{"compound": "OsO2", "space_group": "P4_2/mnm, no. 136", "measured": "volume 10.75 Å³/atom (diffraction)", "method": "r2SCAN", "mean atomic volume [Å3/atom]": 10.6}
{"compound": "Pt2CuAl", "space_group": "P4/mmm, no. 123", "method": "PBEsol", "mean atomic volume [Å3/atom]": 13.6}
{"compound": "BaGeN", "space_group": "R-3m, no. 166", "method": "PBEsol", "mean atomic volume [Å3/atom]": 23.8}
{"compound": "zinc-blende InAs", "space_group": "F-43m", "measured": "volume 27.79 Å³/atom (diffraction)", "method": "r2SCANh", "mean atomic volume [Å3/atom]": 28.2}